In experiments on CuBr (F-43m), the volume is 23.09 Å³/atom (diffraction). GGA-PBEsol gives NaCl-type copper monobromide a volume of 18.2 Å³ per atom.
DFT-LDA predicts that SnGeSb₄S₈ (R3̄m) has a conduction-band effective mass of 0.22 m_e.
r²SCAN gives K₄ZrTe₃Se (Pnma) a volume of 40.5 Å³ per atom.
r²SCAN gives NaLiNb2O6 (R3) an optical dielectric constant calculated with r2SCAN of 4.82.
the study of doping limits (r2SCAN, against HSE06's band edges) predicts that calcium magnesium nitride (P3̄m1) has a p-type Fermi level limit above E_v of 0.17 eV and a depth of the n-type pinning level below the bottom of the conduction band of 0.28 eV.
r²SCAN gives B20 PtAl (P213) a net magnetic moment μ of 0.00 μ_B/atom.
GGA-PBEsol predicts that LiPtSb (F-43m) has a calculated energy band gap of 0.00 eV.
As measured, SnBr2 (Pnma) has a band gap of 3.4 eV (powder, 300 K, diffuse reflectance). rev-vdW-DF2 predicts that tin dibromide (Pnma) has a calculated energy band gap of 2.60 eV.
GW (G₀W₀@PBE) gives KLaS2 (R-3m) a calculated direct band gap of 4.405 eV.
anisotropic Eliashberg theory in r2SCAN gives BaPtAs (P6̄m2) a r2SCAN superconducting critical temperature from the anisotropic Eliashberg equations of 4.6 K.
r²SCAN predicts that YMn₆Ge₆ (P6/mmm) has a net magnetic moment μ of 0.00 μ_B/atom.
r²SCAN gives HfNiSi (F4̄3m) a second-order elastic constant C44 of 97.60 GPa, a ν_VRH of 0.255, a polycrystalline longitudinal elastic wave velocity v_l of 5.677 km s⁻¹, a speed of sound (shear waves, polycrystal) of 3.254 km s⁻¹ and an elastic Debye temperature θ_D of 427.9 K.
r²SCAN gives ScFeInAl₄ (P4/mmm) a mass density of 4.46 g/cm^3, a formation energy ΔE_cp relative to the most competing phases of 38 meV atom⁻¹, a crystal binding energy relative to isolated atoms of 3.97 eV atom⁻¹ and a density of states at the Fermi level of 0.25 per eV per atom.
GGA-PBEsol gives a sheet of ZrTi₂Se₆ a Γ-point frequency of the computational cell's topmost phonon branch of 279.3 cm-1.
Experimentally, AgI (P63mc) has a highest zone-centre phonon of 112 cm⁻¹ (nanostructure, Raman scattering). GGA-PBEsol gives iodargyrite (silver monoiodide) (external pressure of 4 GPa) (remark: without LO-TO splitting) an ω_max(Γ) of 152 cm-1.
mBJ gives NaCl-type lithium iodide (under biaxial strain of +1.5% in the (001) plane, other dimensions fixed) (remark: doubtful) a conduction-band effective mass of 0.56 m_e.
HSE predicts that Cs2Te2 (Cmmm) has a calculated E_g^dir of 1.34 eV.
r²SCAN gives Lu₃Zn₁₁ (Immm) a volume of 16.7 Å³ per atom.
GGA-PBE predicts that Pt₂GaAl₂ (P3̄m1) (wavelength: 633, thickness: 10) has a lowest principal plasma energy of 3.88 eV, a reflectivity at 633 nm of 54 %, a plasmonic quality factor −ε_1/ε_2 at 633 nm of 0.00, a L* of 78, a color coordinate a* of -1 and a b* component in CIE L*a*b* color space of 6.
r2SCAN, of the electrons alone, at long wavelengths predicts that ZrTi₂O₆ (Imma) has an index of refraction of 2.430 and a birefringence of 0.204.
GGA-PBEsol predicts that Al₂PSb (P4̄m2) has a volume of 24.6 Å³ per atom.
derived from a calculation of effective masses (r2SCAN on HSE06+D3's structure, without spin-orbit coupling) gives In₃AsSe₃ (P3m1) a mean in-plane m_e* (r²SCAN) of 0.10 m_e.
r2SCAN+rVV10 gives niobium(II) iodide (I4/mmm) (remark: the magnetic order is undecided) a net magnetic moment μ of 0.33 μ_B/atom.
r2SCAN+rVV10 gives α-titanium nitride iodide a mass density of 5.02 g/cm^3 and a crystal binding energy relative to isolated atoms of 5.11 eV atom⁻¹.
crystal optics for second-harmonic generation (r2SCAN's bands, shifted to HSE06's gap) predicts that LiHg(BF4)F2 (P1) (wavelength: 532) has an optical anisotropy Δn (532 nm) of 0.081 and a short-wavelength phase-matching cutoff of 213 nm.
r²SCAN predicts that LiFeSe2 (I-42d) has a net magnetic moment μ of 0.00 μ_B/atom.
GGA-PBEsol gives Rb₃AgBr₄ (Pm3̄m) a conduction-band effective mass of 0.31 m_e.
r²SCAN gives diiron arsenide (P2₁/c) a net magnetic moment μ of 0.00 μ_B/atom.
PET-MAD-S 1.6+D3(BJ) (machine-learned potential) gives a sheet of tungsten(IV) selenide (bilayer, 180° twist, Se on top of Se) an interlayer binding energy of the bilayer of 0.305 J/m2.
r2SCAN+rVV10 predicts that Ag₂HgO₂ (C2/c) (treated as non-magnetic) has a rigidity modulus of 11 GPa and a Young's modulus (Y) of 32 GPa.
r²SCAN gives Rb₃AcV₂O₈ (P3̄m1) an E_form of -2.75 eV atom⁻¹.
In experiments on Na2Te (Fm-3m), the volume is 32.60 Å³/atom (diffraction). GGA-PBEsol predicts that disodium telluride (Fm3̄m) has a volume of 31.6 Å³ per atom.